First-principles data

Compound & Symmetry & System & measured & Method & Remark & Calculated bandgap [eV] \\
\hline
Ba1 F7 V1 Zn1 & P2_1/c & - & - & DFT-HSE06 & - & 3.61 \\
Al1 B1 Hf1 Ti2 & P4/mmm & - & - & PBEsol+DMFT & - & 0.00 \\
C1 Cl1 N1 & Pmmn & P = 3 GPa & - & HISS & - & 7.38 \\
Zn3AsIBr2 & Pm & - & - & DFT-HSE06 & - & 2.39 \\
CuNi4InSe8 & F-43m & - & - & DFT-HSE06 & - & 0.00 \\
Al4 La3 & Immm & - & - & DFT-HSE06 & - & 0.00 \\
La3LuPt4Sn2 & Amm2 & - & - & DFT-HSE06 & - & 0.00 \\
Ca1 N6 Y2 Zr3 & C2/m & - & - & DFT-r2SCAN & - & 0.00 \\
Lu1 Si4 Y3 & Cm & - & - & DFT-HSE06 & - & 0.00 \\
Na1 Rh1 S1 Se1 & R3m & - & - & DFT-HSE06 & - & 1.76 \\
Sb3 Sc1 Se2 Te4 & R3m & - & - & r2SCAN+D3(BJ) & - & 0.36 \\
I-Cu2WS4 & I-42m & - & band gap 2.1 eV (powder, diffuse reflectance) & DD-r2SCANH & - & 2.61 \\
C2 Ga1 Sb1 Sc4 & P-6m2 & - & - & DFT-HSE06 & - & 0.00 \\
Al2 Te3 & Imm2 & constrained to the Ga2Te3 lattice & unstrained Al2 Te3 (phase not stated): band gap 2.5 eV & MS1 & - & 1.42 \\
CsRbMgI4 & P21/m & - & - & r2SCAN+rVV10 & - & 4.22 \\
K1 Sb1 Sn1 & P3m1 & constrained to the RbSnSb lattice & unstrained K1 Sb1 Sn1 (P63mc): band gap 0.54 eV (powder, diffuse reflectance) & DFT-HSE06 & - & 0.57 \\
O8 Sn1 Sr2 Ti2 & C2/m & - & - & LC-ωPBE & - & 10.27 \\
BaCuN & C2/c & - & - & DFT-HSE06 & - & 0.56 \\
Pu3 Si2 & P4/mbm & - & - & DFT-r2SCAN & - & 0.00 \\
BaSc4S6 & Cmcm & - & - & DFT-HSE06 & - & 0.00 \\
Zr3S4Te2 & P3m1 & -3% biaxial strain in the (0001) plane & - & MVS & - & 0.00 \\
Ca1 F6 Na1 Tm1 & P3 & - & - & DFT-HSE06 & 4f levels left out & 9.92 \\
CsScP2Se4S3 & C2 & - & - & DFT-HSE06 & - & 2.47 \\
ordered Mg0.8Zn0.2S0.8Te0.2 & I-4 & - & - & mBEEF & - & 3.69 \\
YCrS3 & Pnma & - & - & DFT-HSE06 & - & 1.69 \\
Ag2CdSnS4 & Pc & - & - & DFT-HSE06 & - & 1.58 \\
BPS4 & I222 & - & BPS4 (alloy, Ibam): band gap 3.3 eV (UV-vis-NIR spectroscopy) & GW (G0W0 from r2SCAN) & - & 3.94 \\
Cu3 Mo13 & Amm2 & - & - & HISS & - & 0.00 \\
rock-salt TiN & - & +3.6% shear deformation between [001] and [110] & unstrained TiN (rock-salt (B1), Fm-3m): band gap 0 eV (a metal, no gap) & DFT-HSE06 & - & 0.00 \\
Cl7 Na1 Ti2 & P2_1/m & - & - & r2SCAN+U+rVV10 & - & 1.82 \\
Ge2 Hf1 O6 Sr1 & F-43m & constrained to the SrHfPb2O6 lattice & - & r2SCAN+rVV10 & - & 2.17 \\
TiNbN2 & R-3m & - & - & DFT-r2SCAN & - & 0.00 \\